Computed values

Q: What does r²SCAN give for K2CuRhCl6 (Fm-3m, no. 225)?
A: The formation energy is -1.37 eV per atom.

Q: What does rMS-RPBEl give for B20 RhGe (P2_13, no. 198)?
A: The formation energy is -0.58 eV per atom.
As measured, RhGe (Pnma) has a formation enthalpy of -0.59 eV per atom (by direct synthesis calorimetry).